Simulation summary

Task: estimate the DFT (PBEsol) result for Ni₅PdB₆ (space group Cm).
Answer: volume 9.0 Å³ per atom

Task: estimate the r2SCAN meta-GGA result for ThAs2 (space group Pnma).
Answer: volume 24.3 Å³ per atom
When ThAs2 (P4/nmm) is measured, the volume is 23.86 Å³/atom (diffraction).

Task: estimate the r2SCAN+U result for iron tetrafluoride (FeF₄) (space group I4₁/amd).
Answer: volume 13.9 Å³ per atom

Task: estimate the r2SCAN+D3(BJ)-ATM result for SrCaTi2F12 (space group R-3m).
Answer: volume 12.3 Å³ per atom

Task: estimate the MACE-MPA-0+D3(BJ) (machine-learned potential) result for Cu₂CdSiS₄ (space group I4̄2m).
Answer: volume 18.8 Å³ per atom
In experiments on Cu2CdSiS4 (Pmn21), the volume is 19.24 Å³/atom (diffraction).

Q: What does r2SCAN+rVV10 give for Ni2MnSe3 (space group Pmmn)?
A: The volume is 20.0 Å³ per atom.

Q: What does r2SCAN+U give for MnSb₂O₆Se (space group C2/c)?
A: The volume is 15.1 Å³ per atom.

Q: What does LAK give for beryllium (Be) (space group P6₃/mmc)?
A: The volume is 7.9 Å³ per atom.
When it is measured, the volume is 8.11 Å³/atom (diffraction).

Task: estimate the r2SCAN meta-GGA result for Sc₆SbSe₃ (space group P2₁/m).
Answer: volume 22.4 Å³ per atom

Q: What does r2SCAN+rVV10 give for GeSbAsSe5 (space group P21/c)?
A: The volume is 26.4 Å³ per atom.

Q: What does r2SCAN+rVV10 give for HgZnS₂ (space group Pna2₁) (+2% equibiaxial strain in (001))?
A: The volume is 22.7 Å³ per atom.

Task: estimate the PET-MAD-S 1.6 (machine-learned potential) result for ZnTi2O4 (space group Fd-3m) (+1% biaxial strain in the (111) plane).
Answer: volume 10.8 Å³ per atom

Task: estimate the r2SCAN meta-GGA result for Cu2TlAlSeS3 (space group P1).
Answer: volume 21.0 Å³ per atom

Q: What does r2SCAN meta-GGA give for Mn₃Fe₂CoNi₃ (space group Cmmm)?
A: The volume is 12.1 Å³ per atom.

Task: estimate the DFT (PBEsol) result for BaGa2Se4 (space group Cccm).
Answer: volume 28.3 Å³ per atom

Task: estimate the r2SCAN meta-GGA result for Cs₃KLi₂(PO₄)₂ (space group P2₁/m).
Answer: volume 17.6 Å³ per atom

Q: What does r2SCAN+rVV10 give for RbHgUCl₆ (space group P3̄1c)?
A: The volume is 35.0 Å³ per atom.

Q: What does r2SCAN+D3(BJ) give for CuC3NH4I (space group P-1)?
A: The volume is 12.4 Å³ per atom.
Measurements on CuC3NH4I (P-1) find a volume of 13.11 Å³/atom (293 K, diffraction).

Q: What does DFT (PBEsol) give for VPt₇ (space group I4/mmm)?
A: The volume is 14.7 Å³ per atom.

Task: estimate the PET-OMat-S (machine-learned potential) result for CaPdGa (space group P21/c).
Answer: volume 21.3 Å³ per atom

Q: What does r2SCAN meta-GGA give for Tl₂NbV₅O₁₆ (space group P2₁/m)?
A: The volume is 14.3 Å³ per atom.

Q: What does r2SCAN+rVV10 give for C₂₀H₃₄N₄O₄S₂ (space group P1̄)?
A: The volume is 8.7 Å³ per atom.

Task: estimate the SevenNet-l3i5 (machine-learned potential) result for Co2FeNiS6 (space group R3) (+1.5% uniaxial strain along [0001]).
Answer: volume 14.2 Å³ per atom

Q: What does r2SCAN+U give for KV4O10 (space group Cmcm)?
A: The volume is 13.3 Å³ per atom.
In experiments on KV4O10 (Cmcm), the volume is 13.26 Å³/atom (diffraction).